We ran r2SCAN with HSE06 band edges on Si on Sb's site in Ba2ScSbO6 [Fm-3m] (remark: further charges may be stable) and found that its transition level above valence band (0/-1) is 1.34 eV and its transition level below conduction band (0/-1) is 4.00 eV. When rhombohedral Rb3Na2AuSb2 [R-3m, no. 166] is calculated with r2SCAN+rVV10, the hole mass (in the ab plane) is 1.1 m_e and the hole mass (along c) is 0.55 m_e. We ran r2SCAN+U on monoclinic Ba2LaFeO5 [P2_1/c, no. 14] and found that its energy above hull is 4 meV/atom and its density is 5.77 g/cm³. We ran Boltzmann equation in the hybrid HSE06, with Cd's mass set to 40.1 on CdSi2O5 [Pbam] (temperature: 300, mass of: Cd, mass: 40.1) and found that its share of the lattice thermal conductivity that is tunnelling between modes at 300 K by the Boltzmann equation in HSE06, with one element's mass changed is 8.81 %, its share of the heat-carrying phonons' scattering that is by four-phonon collisions at 300 K by the Boltzmann equation in HSE06, with one element's mass changed is 7.6 %, its free path beyond which half of the heat is carried at 300 K by the Boltzmann equation in HSE06, with one element's mass changed is 43.1 nm, its lattice thermal conductivity along a at 300 K by the Boltzmann equation in HSE06, with one element's mass changed is 7.59 W/(m K), its lattice thermal conductivity along b at 300 K by the Boltzmann equation in HSE06, with one element's mass changed is 12.86 W/(m K) and its lattice thermal conductivity along c at 300 K by the Boltzmann equation in HSE06, with one element's mass changed is 9.55 W/(m K). When the 121Sb Mössbauer spectrum of LaSbO4 [I41/a] is calculated with r2SCAN meta-GGA, the isomer shift against InSb (Sb) is 6.52 mm/s, the quadrupole coupling (Sb) is -3.08 mm/s, the field gradient Vzz (Sb) is 7.03 ×10²¹ V/m² and the field gradient's asymmetry (Sb) is 0.00. We ran PBEsol+DMFT on CsCl-type RhAl and found that its largest lasting moment of a d shell in the paramagnet is 0.033 μB and its largest instantaneous moment of a d shell is 1.120 μB. We ran r2SCAN with HSE06 band edges on a Sm atom occupying a Tb lattice site in hexagonal Tb3CuSiSe7 [P6_3, no. 173] (in the growth that favours it most) and found that its formation energy with Fermi level in mid gap is 0.02 eV. We ran r2SCAN+U+rVV10 on Rb3Mn2Cl7 [I4/mmm] and found that its energy above hull is 0.0 meV/atom and its density is 3.10 g/cm³. In experiments on it, the density is 3.06 g/cm³ (Sr3Ti2O7 type, X-ray density). We ran r2SCAN meta-GGA on tetragonal LaAgAl5 [P4/mmm, no. 123] and found that its states at the Fermi level is 0.35 per eV per atom. We ran r2SCAN meta-GGA on trigonal Li14Mn2Se9 [P-3, no. 147] and found that its distance to the next valence band of its spin is 0.02 eV. We ran r2SCAN meta-GGA on hexagonal YCrC2 [P6_3/mmc, no. 194] and found that its largest spin moment within a sphere is 1.58 μB. When orthorhombic MgSiP2 [Pna2_1, no. 33] is calculated with r2SCAN meta-GGA, the volume is 21.0 Å³ per atom. Measurements on MgSiP2 (I-42d) find a volume of 20.65 Å³/atom (diffraction). We ran r2SCAN meta-GGA on orthorhombic V11Ru [Immm, no. 71] and found that its shear modulus is 50.2 GPa, its Young's modulus is 139 GPa, its Poisson ratio is 0.39, its density is 6.93 g/cm³, its hydrostatic bulk modulus is 208 GPa and its universal anisotropy index is 1.0. We ran r2SCAN+D3(BJ) on HfZr2S3Se3 [Cm] and found that its hole mass (harmonic mean over directions) is 0.350 m_e. When tetragonal MgGa2Ge [P4/mmm, no. 123] is calculated with r2SCAN meta-GGA, the states at the Fermi level is 0.37 per eV per atom. When amorphous Hf48La23Al22Ta7 oxide is calculated with r2SCAN+rVV10 (remark: a learned potential made the glass), the density is 7.401 g/cm³, the Young's modulus is 115.811 GPa, the mean coordination of the cations is 6.047, the mean bond length is 2.152 Å and the formation energy is -3.600 eV/atom. When monoclinic C3H2Cl3N3 [P2_1/c, no. 14] is calculated with r2SCAN+rVV10, the formation energy is -0.07 eV per atom. When monoclinic Sc8Ni2Zn [C2/m, no. 12] is calculated with r2SCAN meta-GGA, the quadrupole coupling size (Zn) is 12.1 MHz and the highest NQR line (Zn) is 3.57 MHz. When SiSe2 [P21/c] is calculated with r2SCAN+rVV10, the rms displacement along one axis at 298 K (Si) is 0.131 Å and the rms displacement along one axis at 298 K (Se) is 0.143 Å. We ran r2SCAN meta-GGA on hexagonal IrB3 [P6_3/mmc, no. 194] and found that its bulk modulus is 299 GPa. When BaSr10Ca6 [P-31m] is calculated with r2SCAN meta-GGA, the site moments (Ba) is 0.09 μB. We ran r2SCAN meta-GGA on Ba5B4O10F2 [C2/c] and found that its electrons per atom (filled shells, F 2p) is 5.8 and its band centre from the valence band top (filled shells, F 2p) is -3.16 eV. We ran r2SCAN meta-GGA on 99Ru Mössbauer spectroscopy of orthorhombic Sc6Ru5Pt [Cmmm, no. 65] and found that its mean isomer shift against Ru metal is -0.14 mm/s. We ran HSE06 hybrid DFT on orthorhombic LiRhTiO4 [Imma, no. 74] and found that its theoretical band gap is 2.76 eV. When Am6VO12 [R-3] is calculated with r2SCAN meta-GGA, the resistivity times mean free path along worst axis is 82.4 ×10⁻¹⁶ Ω m² and the spin polarisation of current is 100 %. We ran r2SCAN+U+rVV10 on monoclinic RbCuFe2Br8 [C2/m, no. 12] and found that its electron mass (along b) is 1.2 m_e. When Sr2SiO4 [I4/mmm] is calculated with BEEF-vdW (remark: without LO-TO splitting), the highest zone-center phonon is 583 cm⁻¹. We ran r2SCAN+rVV10 on a triclinic RuIn32As7P24(110) slab [P1, no. 1] and found that its surface energy is 0.78 J/m². We ran HSE06 hybrid DFT on a vacant Zr site in triclinic ordered Hf0.75Zr0.25O2 [P-1, no. 2] (remark: further charges may be stable) and found that its transition level above valence band (+1/0) is 0.63 eV, its transition level below conduction band (+1/0) is 4.89 eV, its transition level above valence band (0/-4) is 2.00 eV and its transition level below conduction band (0/-4) is 3.51 eV. When orthorhombic Cu8ZnGe2 [Immm, no. 71] is calculated with r2SCAN meta-GGA, the plasma frequency is 6.37 eV, the rms Fermi velocity is 8.30 ×10⁵ m/s, the resistivity times mean free path is 10.5 ×10⁻¹⁶ Ω m², the lowest plasma frequency is 5.91 eV, the highest plasma frequency is 7.15 eV and the resistivity times mean free path along best axis is 8.64 ×10⁻¹⁶ Ω m². When CaRh3B2 [P6/mmm] is calculated with r2SCAN meta-GGA, the mean Bader basin volume (Ca) is 12.4 Å³, the mean Bader basin volume (Rh) is 16.8 Å³ and the mean Bader basin volume (B) is 7.7 Å³. When tetragonal GdMn2Si2 [I4/mmm, no. 139] (+1.6% biaxial strain in the (001) plane) is calculated with PBEsol+DMFT, the largest lasting moment of a d shell in the paramagnet is 1.876 μB and the largest instantaneous moment of a d shell is 2.580 μB.